Simulation summary

compound & space group & system & method & remark & result & measured \\
\hline
Sc2HfAs3 & I4/mmm & - & DFT-r2SCAN & - & mean energy of the filled arsenic 4p states measured from the Fermi level -3.55 eV & - \\
η-carbide-type Ni$_2$OTi$_4$ & - & - & DFT (LDA) & - & total magnetic moment per atom 0.00 μB/atom & - \\
TiV$_{14}$W & No. 65 & - & DFT-r2SCAN & - & electronic DOS at the Fermi energy 1.38 per eV per atom & - \\
Al$_7$Cu & No. 47 & - & GAM & doubtful & density of electronic states g(E) within roughly 0.2 eV on either side of the Fermi level 0.371 states/eV per atom & - \\
Na2MgAlF7 & Imma & holes & r²SCAN + SOC & The holes are so heavy that they may hop rather than move in bands, which the calculation assumes & 300 K Seebeck coefficient when doped to 1e+18 carriers per cubic centimeter 783 μV/K; 300 K Seebeck coefficient when doped to 1e+19 carriers per cubic centimeter 585 μV/K; 300 K Seebeck coefficient when doped to 1e+20 carriers per cubic centimeter 386 μV/K; 300 K Seebeck coefficient when doped to 1e+21 carriers per cubic centimeter 191 μV/K & - \\
F$_9$Mn$_2$NiTl$_3$ & No. 164 & - & r²SCAN+U & - & volume per atom 14.7 A^3/atom & - \\
Au$_2$SbSn & No. 123 & +1.6% [110] uniaxial strain, lateral dimensions fixed & DFT-PBEsol & - & density of electronic states g(E) within roughly 0.2 eV on either side of the Fermi level 0.447 states/eV per atom; average Fermi velocity 11.31 10⁵ m/s; strain energy 3.350 meV/atom; longitudinal stress in uniaxial tension (+) or compression (−) 2.847 GPa & - \\
Ga$_2$O$_7$Si$_2$ & No. 14 & Va$_{\mathrm{Ga}}$ & r²SCAN with HSE06 band edges & - & number of unpaired electrons in the +2 charge state 1; number of unpaired electrons in the +1 charge state 0.00; number of unpaired electrons in the -2 charge state 1; number of unpaired electrons in the -3 charge state 0.00 & - \\
CdClI & No. 156 & - & DFT-r2SCAN & - & computed direct gap E$_g$,dir 2.554 eV & - \\
AlMoO4 & Cmmm & at 300 K & r²SCAN+U & - & frequency ω at which the normalized cumulative κ$_L$ of 100 nm grains reaches 50% 162 cm⁻¹; frequency ω at which the normalized cumulative κ$_L$ of 100 nm grains reaches 90% 364 cm⁻¹ & - \\
Li$_2$NbO$_6$P & No. 148 & - & DFT-PBEsol & - & volume per atom 8.9 A^3/atom & - \\
BiS$_2$Y$_4$ & No. 63 & - & r²SCAN+rVV10 & - & electronic DOS at the Fermi energy 0.31 per eV per atom & - \\
AgGa$_2$In$_2$ & No. 72 & - & DFT-r2SCAN & - & CIELAB lightness L* 92; a* (CIELAB colour) 0.00; CIELAB b* 1; colour coordinate C* (CIELAB) 1 & - \\
CuMg$_{26}$Se$_{27}$ & No. 225 & - & DFT-r2SCAN & - & volume per atom 20.4 A^3/atom & - \\
Al$_2$CaF$_9$K & No. 20 & - & DFT-r2SCAN & - & volume per atom 12.7 A^3/atom & volume = 12.83 Å³/atom (diffraction) \\
InPtSr & - & (001) surface slab, with a thickness of about 14 Å, orientation given in the ordered crystal's own axes & DFT-r2SCAN & - & WF 3.59 eV & - \\
Mg$_2$O$_8$V$_3$ & No. 12 & - & r²SCAN+U & - & electron effective mass along a direction 4° from [001] 2.0 m₀; electron mass in a direction 4° away from the perpendicular to the b–c plane 8.8 m₀; electron m* (∥ b) 12 m₀ & - \\
O$_7$Sc$_3$V & No. 20 & - & r²SCAN shifted to the HSE06 gap & - & refractive index in the long-wavelength limit 2.31; electronic contribution to the dielectric constant 5.33; refractive index n (λ = 589 nm) 2.43; birefringence Δn at long wavelengths 0.094; Δn at 589 nm 0.100; Abbe's number 13 & - \\
B$_2$Li$_3$O$_6$Sc & No. 14 & - & DFT-r2SCAN & - & lithium phonon band centre 394 cm⁻¹; scandium phonon band centre 287 cm⁻¹; boron phonon band centre 898 cm⁻¹; oxygen phonon band centre 490 cm⁻¹ & - \\
Fe$_2$Sb$_2$TaV & No. 6 & - & DFT-HSE06 & - & computed direct gap E$_g$^dir 0.39 eV & - \\
Mn$_3$NiV$_4$ & No. 47 & - & DFT-r2SCAN & - & EFG V$_{zz}$ (Ni) -0.92 ×10²¹ V/m²; η$_Q$(Ni) 0.11; absolute value of eQV_zz/h at the nickel nucleus 3.60 MHz; position of the highest-frequency peak in the nickel NQR spectrum 1.80 MHz & - \\
C11H6O4 & P-1 & - & r²SCAN+rVV10 & - & m$_h$* (6° from b) 2.5 m₀; valence-band hole effective mass at an angle of 7° to the reciprocal axis c* 6.6 m₀; hole effective mass at 9° from the normal to the bc plane 20 m₀ & - \\
Mg$_2$SeTe & No. 122 & under biaxial strain of +2.4% in the (001) plane & MACE-MPA-0 (machine-learned potential) & - & volume per atom 30.8 A^3/atom & - \\
Ag$_2$BaMgO$_8$V$_2$ & No. 147 & - & DFT-r2SCAN & - & phonon cut-off frequency ν$_{max}$ 930 cm⁻¹; highest zone-center longitudinal optical phonon frequency 930 cm⁻¹ & - \\